Computed values

Calculations on B20 manganese monosilicide [No. 198] (double counting: fixed, kelvin: 300) with PBEsol+DMFT at 300 K with a fixed double counting yield a proportion of states on the magnetic ions at the poorer edge of the DMFT band gap, defined as 0 if the gap is absent or set by a broad band of 0.0 %.

With vdW-DF3-opt2, we obtain for BiICl2 [C2/m] a calculated minimum vertical gap between the valence and conduction bands of 2.48 eV.

With PBE, we obtain for ordered Sr0.75Ca0.25S [No. 221] a bulk modulus K of 51 GPa.

Calculations on TaNbTe [P4/nmm] with r²SCAN+rVV10 yield a D_calc of 10.34 g cm⁻³, an E_hull (compound itself excluded from the hull) of 5 meV/atom, a cohesive energy (E_coh) of 6.21 eV atom⁻¹ and an electronic density of states at the Fermi level N(E_F) of 0.75 per eV per atom.

With r²SCAN+rVV10+SOC, we obtain for Pd2AgSn [P-6m2] an E_form of -0.16 eV atom⁻¹.

With r²SCAN+rVV10, we obtain for MgSn3Br8 [No. 166] a net spin moment of 0.00 μB/atom.

Calculations on Hg3Ga2Te5Br2 [No. 5] with r²SCAN+rVV10 yield a calculated minimum vertical gap between the valence and conduction bands of 1.45 eV.

Calculations on NbS4 [No. 140] with HSEsol yield a net spin moment of 0.00 μB/atom.

Calculations on Ra3Ga2N4 [Pnna] with r2SCAN yield an E_form of -0.56 eV atom⁻¹.

Calculations on TlAgSe [P4/nmm] with r²SCAN+rVV10 yield a minimum optical phonon frequency at q = 0 of 33 cm⁻¹ and a maximum phonon frequency ω_max of 149 cm⁻¹.

With PBE+D3(BJ), we obtain for a two-dimensional (2D) nanosheet of FeTaSe4 [No. 8] (number of layers: 1) an energy of cleavage of 0.51 J/m2.

With r2SCAN, we obtain for WIr2Cu [No. 123] a lowest q = 0 optical phonon frequency ν_opt (minus sign if imaginary) of 103.7 cm⁻¹.

With RPBE, we obtain for layered LiCoO2 [R-3m] (+1.5% biaxial strain in the (0001) plane) an atomic volume of 8.7 Å3/atom. In experiments on unstrained LiCoO2 (R-3m), the volume is 8.06 Å³/atom (diffraction).

Calculations on CsMn3ZnSb3 [No. 28] with r2SCAN yield a net spin moment of 0.00 μB/atom.

Calculations on Mg6CuPb2 [P-62m] with r2SCAN yield an E_form of -0.10 eV atom⁻¹.

Calculations on V2F5 [No. 5] with r²SCAN+U (remark: the magnetic order is undecided) yield a magnetic energy difference ΔE = E_other − E_FM (lowest-energy other order) of 2.7 meV per magnetic atom.